DFT results

Within r2SCANh, cubic AsIn [F4̄3m] is found to have a volume of 28 Å^3/atom. In the lab, AsIn (F-43m) shows a volume of 27.79 Å³/atom (diffraction).

The (011) surface of AgCr2F7 [Imma] was studied in r2SCAN, where its surface formation energy equals 0.7 J m⁻².

Ca₂La₂MgO₁₂Ti₃ [P1] was studied in r2SCAN, where its splitting of the top two valence bands equals 0.00 eV.

W(110) on HfO2(110) (polar orthorhombic hafnia structure) was studied in r2SCAN+rVV10 (remark: this method failed a lab check: a work of adhesion's change between two substrates), where its work of separation equals 2.00 J m⁻², its work of adhesion (lesser of the work of separation and twice the metal surface energy) equals 2.00 J m⁻² and its Young's contact angle equals 119 °.

Within HSE06, AlBBeS₄ [I4̄] is found to have a computed electronic band gap of 3.7 eV.

Within r2SCAN, the (0001) surface of Mn2Fe7 [P-3m1] is found to have a surface formation energy of 2.3 J m⁻².

C4H6N2O [Fdd2] was studied in r2SCAN+rVV10, where its electric field gradient V_zz at O equals 13.2 ×10²¹ V/m², its asymmetry parameter η of the O EFG tensor equals 0.54, its magnitude of the O quadrupole coupling constant equals 8.20 MHz and its highest zero-field quadrupole resonance frequency of the O nuclei equals 2.34 MHz.

Within HSE06, Co₃La₂O₉Sr [P1̄] is found to have a computed energy gap for one spin direction of 3.06 eV.

AlLi₇Nb₂O₁₀ [P2/c] was studied in r2SCAN, where its G-modulus equals 59 GPa and its tensile modulus equals 149 GPa.

Within HSE06, GaH₆Y [R3̄m] (at the lattice parameters of YRhH₆) is found to have a N(E) within ~0.2 eV of E_F of 0.039 states/eV per atom.

Within r2SCAN+rVV10, Bi₂OSe₂ [Ibam] is found to have an energy above hull (E_hull) of 102 meV atom⁻¹, a cohesive energy of the solid of 3.34 eV atom⁻¹, a density of 8.35 g/cm^3 and a SOC-corrected formation energy of -0.538 eV atom⁻¹.

Within r2SCANh, FeB-type NiY [Pnma] is found to have a formation enthalpy of -0.4 eV atom⁻¹.

AgLiIn2Te4 [P1] was studied in PET-OMat-S+D3(BJ) (machine-learned potential), where its G_VRH equals 10.26 GPa, its Hill-averaged Young's modulus equals 27.70 GPa, its highest Γ-point phonon frequency of the simulation cell equals 388.4 1/cm, its relative energy vs. I4̄ ordering equals 29.54 meV atom⁻¹, its Poisson's ratio from the Hill-averaged bulk and shear moduli equals 0.349 and its longitudinal wave velocity of the polycrystalline aggregate equals 2.853 km s⁻¹.

Ni6Au2SnPb11 [Pm] was studied in PET-OMat-S (machine-learned potential), where its bulk modulus equals 64 GPa.

AuC₂Hf₄P [P6̄m2] was studied in PET-OMat-S (machine-learned potential), where its G_VRH equals 86.33 GPa, its Hill-averaged Young's modulus equals 220.9 GPa, its elastic stiffness coefficient c11 equals 273.6 GPa, its elastic stiffness coefficient c12 equals 96.16 GPa, its elastic stiffness coefficient c13 equals 117.0 GPa and its elastic stiffness coefficient c33 equals 301.6 GPa.

Within r2SCAN+U+rVV10, the (101̄0) Br₂Co surface [P3̄m1] (top layer Br, then Co) is found to have an occupied surface-state level above the bulk VBM of 0.31 eV and a directionally averaged tensile surface stress of 0.6 N/m.

the (100) Al₃Mn₄ surface [C2/m] was studied in r2SCAN, where its surface formation energy equals 1.4 J m⁻².

polar orthorhombic HfO₂ [Pca2₁] (-3% biaxial strain parallel to (001)) was studied in r2SCAN, where its volume equals 11 Å^3/atom. Experimentally, unstrained HfO2 (P21/c) has a volume of 11.53 Å³/atom (diffraction).

Within r2SCAN, Sc6GaAs2 [P-62m] (remark: metallic, and in good metals electrons carry most of the heat) is found to have a ratio of bulk to shear moduli (K/G) of 1.63, a v_l of 5.86 km s⁻¹, a sound velocity v_T (shear mode) of 3.40 km s⁻¹, a Debye sound velocity v_D of 3.77 km s⁻¹, a θ_D of 410 K and a minimum lattice thermal conductivity κ_min of 0.94 W/m·K.

Electrons in Ba3Ga2N4 [Pnna] was studied in HSE06 with spin–orbit coupling, where its (S²σ/τ)_max at T = 300 K equals 2.6 ×10¹⁰ W/(m K² s), its (S²σ/τ)_max at T = 600 K equals 6.9 ×10¹⁰ W/(m K² s) and its (S²σ/τ)_max at T = 900 K equals 12 ×10¹⁰ W/(m K² s).

La2PdGa2 [C2/m] was studied in r2SCAN, where its optical reflectivity R at 450 nm equals 46 %, its optical reflectivity R at 550 nm equals 50 %, its optical reflectivity R at 633 nm equals 51 % and its optical reflectivity R at 650 nm equals 53 %.

Within r2SCAN+U, Ag₅F₁₂Mn₂ [C2/m] is found to have a volume of 14 Å^3/atom.

Within r2SCAN, V2MoMn3 [P4/mmm] is found to have a mean Bader atomic volume of vanadium of 11.5 Å³, a mean Bader atomic volume of molybdenum of 16.4 Å³ and a mean Bader atomic volume of manganese of 13.9 Å³.

Within r2SCAN, Ba₂NiSn₃ [Fmmm] is found to have an orbital-resolved DOS at E_F for Ba 5d (eV⁻¹ per Ba atom) of 0.50, an orbital-resolved DOS at E_F for Ni 3d (eV⁻¹ per Ni atom) of 1.01, an orbital-resolved DOS at E_F for Sn 5s (eV⁻¹ per Sn atom) of 0.017 and an orbital-resolved DOS at E_F for Sn 5p (eV⁻¹ per Sn atom) of 0.52.